Formula	Space group	Case	Method	Result	lab value
magnesium ditantalate	Pbcn	-	r2SCAN	volume 11.3 Å³/atom	MgTa2O6 (P42/mnm): volume = 11.38 Å³/atom (diffraction)
CaSc$_2$TiO$_6$	R3	-	r2SCAN shifted to the HSE06 gap	refractive index at 589 nm (across c) 2.10; refractive index at 589 nm (along c) 2.04	-
Sc$_3$Ni$_4$As$_4$	Immm	-	r2SCAN	electrons per atom (filled shells, Sc 3d) 2.0; band centre from the Fermi level (filled shells, Sc 3d) -2.83 eV; electrons per atom (filled shells, Ni 3d) 8.9; band centre from the Fermi level (filled shells, Ni 3d) -2.22 eV; electrons per atom (filled shells, As 4s) 1.6; band centre from the Fermi level (filled shells, As 4s) -12.41 eV	-
(10$\bar{1}$1) Sc$_3$Zr$_2$N$_4$ surface	R$\bar{3}$m	slab thickness = 8.3 Å	r2SCAN	mean distance to the nearest neighbour 2.124 Å; distance between the film's outermost nuclei 7.513 Å; shortest distance between two atoms 1.963 Å	-
perovskite NaOsO$_3$	-	-	vdW-DF2	elastic constant C33 236 GPa; elastic constant C44 62.8 GPa; elastic constant C66 67.6 GPa	-
(10$\bar{1}$4) NaNbS$_2$ surface	P6$_3$/mmc	S termination above S, from the bulk band edges	r2SCAN	surface electron affinity 2.57 eV	-
Au6Zn2Ge	C2/m	-	r2SCAN	plasma frequency 6.36 eV; rms Fermi velocity 9.88 ×10⁵ m/s; resistivity times mean free path 12.6 ×10⁻¹⁶ Ω m²; lowest plasma frequency 5.90 eV; highest plasma frequency 6.77 eV; resistivity times mean free path along best axis 11.9 ×10⁻¹⁶ Ω m²	-
Mg$_5$Ag$_6$Sn	Cmmm	-	r2SCAN	interband ε2 (3 eV) 8.0; interband ε2 (5 eV) 2.0	-
trigonal ordered Ga₀.₅In₀.₅AlO₃	No. 164	-	LDA	volume 10.0 Å³/atom	-
B2NP	P-4m2	at 2 GPa	PBEsol	volume 8.5 Å³/atom	-
Al$_4$PAs$_3$	P3m1	-	PET-OMat-S (machine-learned potential)	shear modulus (Hill average) 41.30 GPa; Young's modulus (Hill average) 103.2 GPa; elastic constant C11 128.3 GPa; elastic constant C12 44.85 GPa; elastic constant C13 31.21 GPa; elastic constant C33 145.2 GPa	-
Na2DyMoO4(PO4)	Ibca	-	r2SCAN	field gradient Vzz (Na) -1.58 ×10²¹ V/m²; field gradient's asymmetry (Na) 0.50; quadrupole coupling size (Na) 3.97 MHz; highest NQR line (Na) 2.07 MHz; field gradient Vzz (Mo) -4.96 ×10²¹ V/m²; field gradient's asymmetry (Mo) 0.66	-